DFT results

Task: estimate the PBE+rVV10L result for the orthorhombic Ag2CuSn (100) surface (Pmn2_1) (9.2 Å thick).
Answer: calculated bandgap 0.00 eV

Q: What does PBE give for triclinic cobalt pyroborate (Co2B2O5) (P-1)?
A: The calculated bandgap is 0.36 eV.

Q: What does HSE06@PBE give for cubic LiAg3Br4 (Pm-3m)?
A: The calculated bandgap is 2.07 eV.

Q: What does PBE+D3 give for B1 lanthanum phosphide?
A: The calculated bandgap is 0.00 eV.

Task: estimate the PBEsol+D3 result for cubic InB3N4 (P-43m) (ε_biax = -0.75% in the (001) plane).
Answer: calculated bandgap 3.33 eV

Task: estimate the HSE06 result for tetragonal AsTeO4F (P4/n).
Answer: calculated bandgap 4.92 eV

Task: estimate the r²SCAN result for triclinic Ni4Ge3P9 (P1) (nonmagnetic calculation).
Answer: calculated bandgap 0.00 eV

Q: What does HSE06@PBE give for antifluorite Rb2Se (Fm-3m) (+1.2% biaxial strain in the (001) plane)?
A: The calculated bandgap is 2.60 eV.

Task: estimate the DD-r²SCANH with spin-orbit coupling result for cubic K4MgI6 (Im-3m).
Answer: calculated bandgap 5.80 eV

Q: What does HSE06 give for monoclinic Cs5Sc2Ga3S10 (C2/c)?
A: The calculated bandgap is 3.98 eV.

Q: What does r²SCAN give for NiGa4SiS4 (I-4)?
A: The calculated bandgap is 0.53 eV.

Task: estimate the PBEsol+D3(BJ) result for CdCl2-type CdBr2 (R-3m) (+2.4% biaxial strain in the (0001) plane).
Answer: calculated bandgap 2.41 eV
Experiment gives unstrained CdBr2 (R-3m) a band gap of 4.5 eV.

Q: What does HSE06@PBE give for the (110) surface of hafnon (hafnium silicate) (11.6 Å thick)?
A: The calculated bandgap is 6.39 eV.
In experiments on bulk HfSiO4 (amorphous), the band gap is 6.0 eV.

Task: estimate the r²SCAN result for orthorhombic iron(II,III) oxide (Fe3O4) (Imma).
Answer: calculated bandgap 0.00 eV

Task: estimate the HSE06@PBE result for CuAu-ordered Ga2PAs (P-4m2).
Answer: calculated bandgap 1.80 eV
Measurements on Ga2PAs (alloy, F-43m) find a band gap of 2.0 eV (300 K).

Q: What does r²SCAN0 give for hexagonal copper(I) bromide (CuBr) (P6_3mc) (in the CuCl lattice)?
A: The calculated bandgap is 3.52 eV.
In experiments on unstrained CuBr (zinc blende, F-43m), the band gap is 2.91 eV (300 K).